- RbCdCO3F (P-6c2, Z = 2, 293 K, diffraction): unit cell volume (experimental) 213.2 Å³, or 15.23 Å³ per atom
- Eu2Ni17 (P63/mmc, 38 atoms per cell, diffraction): unit cell volume (experimental) 486.7 Å³, or 12.81 Å³ per atom
- La3Tl (Pm-3m, 4 atoms per cell, diffraction): unit cell volume (experimental) 135 Å³, or 33.75 Å³ per atom
- C9H3F9N (P-1, Z = 2, 100 K, diffraction): unit cell volume (experimental) 487.2 Å³, or 11.07 Å³ per atom
- SrSi (Cmcm, 8 atoms per cell, diffraction): unit cell volume (experimental) 221.1 Å³, or 27.64 Å³ per atom
- VRu (Pm-3m, Z = 1, diffraction): unit cell volume (experimental) 26.73 Å³, or 13.37 Å³ per atom
- Co (alpha, fcc, Fm-3m, 4 atoms per cell): unit cell volume (experimental) 44.25 Å³, or 11.06 Å³ per atom
- C4H6LiN3O6 (P-1, 40 atoms per cell, 298 K, diffraction): unit cell volume (experimental) 382.6 Å³, or 9.56 Å³ per atom